{"formula": "Sc5SbSe4", "sg": "Immm", "case": "(100) surface, 11.0 Å film", "xc": "PBEsol", "calculated electronic band gap [eV]": 0.00}
{"formula": "TiCoNi2", "sg": "P4/mmm", "case": "-2% biaxial strain in the (001) plane", "xc": "r2SCAN+SOC", "calculated electronic band gap [eV]": 0.00}
{"formula": "monoclinic BaIn2Sn8", "sg": "#12", "xc": "r2SCAN", "calculated electronic band gap [eV]": 0.00}
{"formula": "orthorhombic Ca2Ag7", "sg": "#63", "xc": "r2SCAN", "calculated electronic band gap [eV]": 0.00}
{"formula": "monoclinic CsNaPbS2", "sg": "#12", "xc": "HSE06", "calculated electronic band gap [eV]": 2.41}
{"formula": "orthorhombic Cu4Zn3", "sg": "#71", "xc": "AM05", "calculated electronic band gap [eV]": 0.00}
{"formula": "cubic MgCdIn4O8", "sg": "#216", "xc": "evGW0@PBEsol", "calculated electronic band gap [eV]": 2.83}
{"formula": "tetragonal Ga2PoSe4", "sg": "#87", "xc": "HSE06", "calculated electronic band gap [eV]": 2.10}
{"formula": "tetragonal Rb2AmTa2O7", "sg": "#139", "xc": "HSE06", "calculated electronic band gap [eV]": 0.15}
{"formula": "orthorhombic Sc2Te", "sg": "#71", "xc": "HSE06", "calculated electronic band gap [eV]": 0.00}
{"formula": "orthorhombic barium tetratitanate", "sg": "#59", "xc": "HSE06+D3", "calculated electronic band gap [eV]": 4.54, "measured": "band gap = 3.7 eV"}
{"formula": "orthorhombic Ba4Pd4Te3Se", "sg": "#44", "xc": "GAM", "calculated electronic band gap [eV]": 0.00}
{"formula": "Y6ZnSe5", "sg": "C2/m", "xc": "HSE06", "calculated electronic band gap [eV]": 0.00}
{"formula": "NbCo2NiSi5", "sg": "P3m1", "xc": "HSE06", "calculated electronic band gap [eV]": 0.00}
{"formula": "orthorhombic V2MoO8", "sg": "#35", "xc": "r2SCAN", "calculated electronic band gap [eV]": 1.11}
{"formula": "PbVOBr4", "sg": "C2", "xc": "r2SCAN+U+rVV10", "calculated electronic band gap [eV]": 1.63}
{"formula": "wurtzite-stannite copper cadmium germanium sulfide", "sg": "#31", "case": "(010)-plane biaxial strain: +1%", "xc": "r2SCAN", "calculated electronic band gap [eV]": 0.76, "measured": "unstrained Cu2CdGeS4 (Pmn21): band gap = 2.04 eV (powder, external quantum efficiency edge)"}
{"formula": "trigonal hydrogen hexacyanocobaltate(III)", "sg": "#162", "xc": "optB88-vdW+U", "calculated electronic band gap [eV]": 5.16}
{"formula": "orthorhombic Rb2Te5", "sg": "#19", "xc": "HSE06", "calculated electronic band gap [eV]": 1.09}
{"formula": "monoclinic MgCdPb4S2Se4", "sg": "#8", "xc": "HSE06", "calculated electronic band gap [eV]": 1.71}
{"formula": "monoclinic Ga3P2Sb", "sg": "#8", "case": "keeping the Ga3As2Sb lattice", "xc": "HSE06", "calculated electronic band gap [eV]": 0.30, "measured": "Ga3P2Sb (alloy, F-43m): band gap = 1.65 eV (film)"}
{"formula": "monoclinic Cs3Pm2SmTe6", "sg": "#12", "xc": "r2SCAN+rVV10", "remark": "4f levels left out", "calculated electronic band gap [eV]": 1.49}
{"formula": "trigonal KNa5Si4B12", "sg": "#156", "xc": "HSE06", "calculated electronic band gap [eV]": 1.53}
{"formula": "tetragonal Ta5Nb4", "sg": "#139", "xc": "PBEsol", "calculated electronic band gap [eV]": 0.00}